{"formula": "SrNiRuP₂", "sg": "I4̄m2", "xc": "r2SCAN", "ε_2 at 3 eV excluding the intraband (Drude) term": 8.3, "ε_2 at 5 eV excluding the intraband (Drude) term": 6.9}
{"formula": "δ1-molybdenum mononitride", "xc": "AM05", "mean atomic volume [A^3/atom]": 9.9, "lab value": "MoN (P63mc): volume = 10.01 Å³/atom (diffraction)"}
{"formula": "Th(111) [Fm3̄m]/Ho(0001) [P6₃/mmc]", "xc": "r²SCAN+rVV10", "separation work [J m-2]": 2.48, "shortest nearest-neighbour distance across the interface [Å]": 3.53, "V_CPD [eV]": 0.22}
{"formula": "RuCoSi₂", "sg": "P2₁", "case": "(100) facet, 9.1 Å thick film", "xc": "LDA", "electronic density of states near the Fermi level (within about 0.2 eV) [states/eV per atom]": 0.489, "maximum atom-resolved spin moment [Bohr magnetons]": 0.000}
{"formula": "Ge₂ZrF₈", "sg": "C2/m", "case": "nanosheet, 2 monolayers", "xc": "HISS", "remark": "doubtful", "direction-averaged hole mass m_h (harmonic mean) [m_e]": 1.680}
{"formula": "MnFeRu₄Ga₂", "sg": "P4/mmm", "xc": "r2SCAN", "largest spin magnetic moment in an atom-centered sphere [Bohr magnetons]": 3.08}
{"formula": "Ag₂InAlO₄", "sg": "P3̄m1", "xc": "r2SCAN", "compression modulus [GPa]": 145}
{"formula": "Sn₂AsTe", "sg": "P3̄m1", "case": "neutral Sn vacancy (V(Sn)) (next to 6 Te), 36-atom supercell, referenced to the pure elements", "xc": "r2SCAN", "defect formation energy [eV]": 0.23}
{"formula": "magnesium sulfate", "sg": "I4₁/amd", "xc": "HSE06+BSE", "binding energy of the lowest zero-momentum exciton [eV]": 1.214, "index of refraction n at a wavelength of 589 nm accounting for electron-hole attraction": 1.727, "lab value": "MgSO4 (orthorhombic, Cmcm): refractive index = 1.56 (at 589 nm, single value)"}
{"formula": "amorphous Si20Ge18Sb6S56", "xc": "HSE06", "remark": "a learned potential made the glass", "theoretical electronic gap not counting tail states [eV]": 2.554}
{"formula": "Sc₃Pd₂Cu", "sg": "P4/mmm", "xc": "r2SCAN", "mean atomic volume [A^3/atom]": 17.6}
{"formula": "AuSn₂", "sg": "Fm3̄m", "xc": "PBEsol", "electronic density of states near the Fermi level (within about 0.2 eV) [states/eV per atom]": 0.542}
{"formula": "Ti6TeS", "sg": "C2/m", "case": "2 + 2 superlattice", "xc": "HSE06", "formation enthalpy [eV/atom]": -0.63}
{"formula": "Y₄RhSb", "sg": "P2₁/m", "xc": "r2SCAN", "mean atomic volume [A^3/atom]": 27.3}
{"formula": "SrAlAs", "sg": "Pnma", "xc": "r²SCAN+rVV10", "Drude plasma energy ħΩ_p [eV]": 0.91, "RMS Fermi velocity [×10⁵ m/s]": 3.64, "product of electrical resistivity ρ and carrier mean free path λ [×10⁻¹⁶ Ω m²]": 233, "lowest Drude plasma frequency [eV]": 0.74, "Drude plasma energy (maximum over directions) [eV]": 1.15, "resistivity–mean free path product along the best axis [×10⁻¹⁶ Ω m²]": 154}
{"formula": "HgSb2", "sg": "Cmcm", "xc": "r²SCAN+rVV10", "formation enthalpy [eV/atom]": 0.06}
{"formula": "ScZr₂N₃", "sg": "Immm", "xc": "r2SCAN", "shear modulus [GPa]": 173, "tensile modulus [GPa]": 420, "Poisson coefficient": 0.22, "ρ [g/cm^3]": 6.31, "bulk modulus B [GPa]": 248, "elastic anisotropy (universal index)": 0.07}
{"formula": "Fe₂Al₅Ge₃", "sg": "R3̄m", "xc": "r2SCAN", "theoretical E_g [eV]": 0.00}
{"formula": "CaZn2WN4", "sg": "Pmn21", "case": "at 300 K", "xc": "r2SCAN", "lattice contribution to the thermal conductivity parallel to a [W/m·K]": 13, "κ_lat (b axis) [W/m·K]": 7.8, "κ_L,c [W/m·K]": 10}
{"formula": "Fr₃Mn₂I₈", "sg": "R3̄m", "xc": "r2SCAN", "mean Mn spin magnetic moment including the spin polarization it induces [Bohr magnetons]": 4.49}
{"formula": "ZrTa₂C₃", "sg": "Immm", "xc": "r²SCAN with the coupling to phonons", "γ (r2SCAN) [mJ/(mol K²)]": 6.73}
{"formula": "TaV₂Au₂", "sg": "I4/mmm", "xc": "r2SCAN", "g(E_F) [per eV per atom]": 0.57}
{"formula": "MgCr2O2(PO4)2", "sg": "P1", "xc": "r²SCAN+U", "shear modulus [GPa]": 69.4, "tensile modulus [GPa]": 175, "Poisson coefficient": 0.26, "ρ [g/cm^3]": 3.52, "bulk modulus B [GPa]": 119, "elastic anisotropy (universal index)": 1.1}
{"formula": "Y₂PS", "sg": "R3̄m", "xc": "r2SCAN", "Y-4d N(E_F) per eV per Y atom": 0.51, "P-3p N(E_F) per eV per P atom": 0.071, "S-3p N(E_F) per eV per S atom": 0.072}
{"formula": "PtTe", "sg": "R3̄m", "case": "(0001) facet, Te-terminated, with Pt beneath", "xc": "r²SCAN+rVV10", "outward relaxation of surface Te atoms relative to the slab center [Å]": 0.00}
{"formula": "UGeMoO₆", "sg": "P4₂nm", "xc": "r²SCAN+U", "formation enthalpy [eV/atom]": -2.50}
{"formula": "NdCo₂B₂", "sg": "P2₁/c", "xc": "r2SCAN", "B–B nearest-neighbor distance [Å]": 1.79, "shortest Co–B bond length [Å]": 1.96, "shortest Nd–Co bond length [Å]": 2.81}
{"formula": "TiWO₄", "sg": "C2/m", "xc": "HSE06", "remark": "without spin-orbit coupling", "theoretical E_g [eV]": 0.00}
{"formula": "VCrPd6", "sg": "P4/mmm", "xc": "PBEsol", "a-axis lattice constant [Å]": 3.843, "unit-cell parameter c [Å]": 7.662}
{"formula": "Cu₁₅Zn₄Si", "sg": "P4/mmm", "xc": "r2SCAN", "Drude plasma energy ħΩ_p [eV]": 7.45, "RMS Fermi velocity [×10⁵ m/s]": 9.43, "product of electrical resistivity ρ and carrier mean free path λ [×10⁻¹⁶ Ω m²]": 8.64, "lowest Drude plasma frequency [eV]": 7.13, "Drude plasma energy (maximum over directions) [eV]": 7.61, "resistivity–mean free path product along the best axis [×10⁻¹⁶ Ω m²]": 8.23}
{"formula": "MgAuP", "sg": "P3m1", "case": "neutral Mg on the Au site (Mg(Au)) (3-fold site), 24-atom supercell", "xc": "rSCAN", "electronic density of states near the Fermi level (within about 0.4 eV) [states/eV per atom]": 0.176}
{"formula": "In₃Al₃P₄As₂", "sg": "P3m1", "case": "(0001) in-plane biaxial strain of +1%", "xc": "HSE06", "theoretical minimum direct band gap [eV]": 1.756, "direction-averaged hole mass m_h (harmonic mean) [m_e]": 0.287}